Calculated properties

With r²SCAN, we obtain for a Si dopant on a P site (site 3 of 3) in Ga4Al3P3Sb4 [R3m, No. 160] (16.7% Si substitution) a length of lattice vector a of 4.142 Å, a c-axis length of 71.78 Å, an average distance from the dopant site to its 4 nearest neighbors of 2.470 Å and a change in average atomic volume of 0.666 %.

With r²SCAN, we obtain for ordered W0.5Mo0.5PSb [Cm, No. 8] (biaxial ε∥ = -2.4%, (001) plane) a length of lattice vector a of 11.75 Å, a b-axis length of 3.207 Å, a c-axis length of 5.547 Å, a density ρ of 9.298 g/cm3, a mean nearest-neighbour distance of 2.484 Å and a shortest W–neighbor distance in the first coordination shell of 2.463 Å.

Calculations on the Cr-Pt-In compound CrPt2In [P4/mmm, No. 123] (biaxial ε∥ = +1.2%, (001) plane) with r²SCAN yield a length of lattice vector a of 4.173 Å, a c-axis length of 3.767 Å, a density ρ of 14.10 g/cm3, a mean nearest-neighbour distance of 2.811 Å, a shortest Cr–neighbor distance in the first coordination shell of 2.811 Å and a maximum first-shell bond length around chromium of 2.951 Å.

Calculations on Rb2CuCl4 (rubidium copper chloride) [Cmce, No. 64] with optB88-vdW yield a length of lattice vector a of 15.714 Å, a b-axis length of 7.070 Å and a c-axis length of 7.071 Å. In experiments on Rb2CuCl4 (Cmce), a = 15.54 Å (295 K, neutron powder diffraction, on the paper's own axes).

With r²SCAN, we obtain for Ge4Sn4S2Te5Se [P2/m] a length of lattice vector a of 7.305 Å, a b-axis length of 4.225 Å, a c-axis length of 14.09 Å, a density ρ of 5.992 g/cm3, a mean nearest-neighbour distance of 2.929 Å and a cell angle beta (conventional cell) of 99.83 deg.

Calculations on the Mn-Ga-Sn compound MnGaSn [I4/mmm, No. 139] with GGA-PBEsol yield a length of lattice vector a of 4.075 Å, a c-axis length of 12.23 Å, a density ρ of 7.961 g/cm3, a mean nearest-neighbour distance of 2.619 Å and a shortest nearest-neighbor distance of 2.584 Å.

With r2SCAN+rVV10, we obtain for P substituting for Bi in GeBi2Te4 [R-3m] (1 in 8) a length of lattice vector a of 4.303 Å, a c-axis length of 42.04 Å, an average distance from the dopant site to its 6 nearest neighbors of 3.018 Å and a change in average atomic volume of -1.299 %.

With r²SCAN, we obtain for AgHg2GaTe4 (silver mercury gallium telluride) [I-42m, No. 121] a length of lattice vector a of 6.462 Å, a c-axis length of 12.66 Å, a density ρ of 6.843 g/cm3 and a mean nearest-neighbour distance of 2.714 Å.

With GGA-PBEsol, we obtain for beta-SrCN2 [R-3m] (at 2 GPa) a length of lattice vector a of 3.891 Å, a c-axis length of 15.02 Å, a density ρ of 3.229 g/cm3, a mean nearest-neighbour distance of 1.571 Å, a shortest N–neighbor distance in the first coordination shell of 1.235 Å and a maximum first-shell bond length around nitrogen of 1.235 Å. In the lab, SrCN2 (R-3m) at ambient pressure shows a = 3.973, c = 15.028 Å (293 K, diffraction).

Calculations on a Zr dopant on a Hg site in zinc-blende HgSe [F-43m, No. 216] (substitution level 1/16) with r²SCAN yield a length of lattice vector a of 6.230 Å, an average distance from the dopant site to its 4 nearest neighbors of 2.564 Å and a change in average atomic volume of 2.251 %.

With rVV10, we obtain for A15 Nb3Sn [Pm-3n] a length of lattice vector a of 5.353 Å. As measured, Nb3Sn (Pm-3n) has a = 5.291 Å (cubic, single crystal, 293 K, X-ray diffraction).

With r2SCAN+D3(BJ), we obtain for ZrTi2Sn2S10 (zirconium titanium tin sulfide) [P3m1, No. 156] a length of lattice vector a of 3.571 Å and a c-axis length of 29.10 Å.

With r²SCAN, we obtain for I substituting for Te in MgPtTe [F-43m] (1 in 8) a length of lattice vector a of 6.380 Å, an average distance from the dopant site to its 4 nearest neighbors of 2.875 Å and a change in average atomic volume of 1.450 %.

With r²SCAN, we obtain for Sc substituting for Hf in SrHfPt [P4/nmm] (1 in 8) a length of lattice vector a of 4.681 Å, a c-axis length of 7.429 Å, an average distance from the dopant site to its 4 nearest neighbors of 2.721 Å and a change in average atomic volume of -0.051 %.

With GGA-PBEsol, we obtain for PdFeOTe [P4/nmm, No. 129] (4.5 GPa) a length of lattice vector a of 3.836 Å, a c-axis length of 8.112 Å, a density ρ of 8.508 g/cm3, a mean nearest-neighbour distance of 2.296 Å, a shortest Pd–neighbor distance in the first coordination shell of 2.652 Å and a maximum first-shell bond length around palladium of 2.713 Å.

Calculations on a W dopant on a Mo site (site 1 of 2) in Mo-Ir-Co compound Mo2Ir3Co3 [P-6m2, No. 187] (substitution level 1/6) with r²SCAN yield a length of lattice vector a of 5.367 Å, a c-axis length of 4.251 Å, an average distance from the dopant site to its 12 nearest neighbors of 2.664 Å and a change in average atomic volume of 0.030 %.

Calculations on CsCl-type NiAl with r2SCAN+D3 yield a length of lattice vector a of 2.848 Å. When it is measured, a = 2.882 Å (B2).

Calculations on In5BP6 [C2/m, No. 12] (10 GPa) with GGA-PBEsol yield a length of lattice vector a of 18.77 Å, a b-axis length of 3.640 Å, a c-axis length of 6.423 Å, a density ρ of 6.198 g/cm3, a mean nearest-neighbour distance of 2.380 Å and a shortest In–neighbor distance in the first coordination shell of 2.550 Å.

Calculations on MnGa2SbO8 [Cmmm, No. 65] (5 GPa) with r²SCAN yield a length of lattice vector a of 6.276 Å, a b-axis length of 6.396 Å, a c-axis length of 5.957 Å, a density ρ of 6.168 g/cm3, a mean nearest-neighbour distance of 1.891 Å and a shortest O–neighbor distance in the first coordination shell of 1.839 Å.

With r²SCAN, we obtain for La substituting for Ba in BaI2O6 [C2/c] (1 in 4) a length of lattice vector a of 12.27 Å, a b-axis length of 8.169 Å, a c-axis length of 8.171 Å, an average distance from the dopant site to its 10 nearest neighbors of 2.717 Å and a change in average atomic volume of -2.622 %.

With r2SCAN0, we obtain for cubic Laves phase HoPt2 a length of lattice vector a of 7.572 Å. When it is measured, a = 7.586 Å (diffraction).

With r²SCAN, we obtain for Zr3TiO (zirconium titanium oxide) [Pm-3m, No. 221] a length of lattice vector a of 4.478 Å, a density ρ of 6.242 g/cm3 and a mean nearest-neighbour distance of 2.425 Å.

With r²SCAN, we obtain for the Hf-Au compound HfAu2 [I4/mmm, No. 139] a length of lattice vector a of 3.547 Å and a c-axis length of 8.711 Å. As measured, it has a = 3.527, c = 8.663 Å (MoSi2 type).

Calculations on TaNb3W2C3 (tantalum niobium tungsten carbide) [P3m1, No. 156] with r²SCAN yield a length of lattice vector a of 3.106 Å, a c-axis length of 14.50 Å, a density ρ of 11.84 g/cm3 and a mean nearest-neighbour distance of 2.160 Å.